Ni14CoMg (space group Amm2, #38); r2SCAN; mean atomic volume: 10.8 Å³ per atom
LaSeF (space group Pnma); r²SCAN+rVV10; mean atomic volume: 25.1 Å³ per atom
Mg3RbCs2H9 (space group R-3m, #166), uniaxial strain ∥ [11-20]: -3%; r2SCAN; mean atomic volume: 15.8 Å³ per atom
calcite-type InBO3; HSE06; mean atomic volume: 10.5 Å³ per atom [measured: volume 10.36 Å³/atom (296 K, diffraction)]
Mo5AlTi (space group Fmm2, #42); r2SCAN; mean atomic volume: 15.6 Å³ per atom
HfNi2Al5 (space group I4/mmm); r²SCAN+rVV10; mean atomic volume: 14.2 Å³ per atom
MgSn5Br12 (space group C2/m); r²SCAN+rVV10; mean atomic volume: 32.5 Å³ per atom
TiHfSr2Se6 (space group P4mm, #99), under an applied pressure of 0.5 GPa; r2SCAN; mean atomic volume: 26.6 Å³ per atom
GaCu2SbSe4 (space group I-42m, #121); PBEsol; mean atomic volume: 23.7 Å³ per atom
CoCr2 (space group Fd-3m, #227), (111) biaxial strain, ε = -1.5%; PBEsol; mean atomic volume: 10.9 Å³ per atom
ZnCd4O5 (space group R3m, #160); r²SCAN+rVV10; mean atomic volume: 15.2 Å³ per atom
InPuBr4 (space group C2/c); r²SCAN+U; mean atomic volume: 37.5 Å³ per atom
Pd6Ba2Sb (space group C2/m, #12); r2SCAN; mean atomic volume: 21.4 Å³ per atom
WPtCl6 (space group C2/m, #12); r2SCAN; mean atomic volume: 26.0 Å³ per atom
SrFe2Ga9 (space group P6/mmm); r2SCAN; mean atomic volume: 17.2 Å³ per atom
InNb5Zr2 (space group P4/mmm, #123); r2SCAN; mean atomic volume: 19.7 Å³ per atom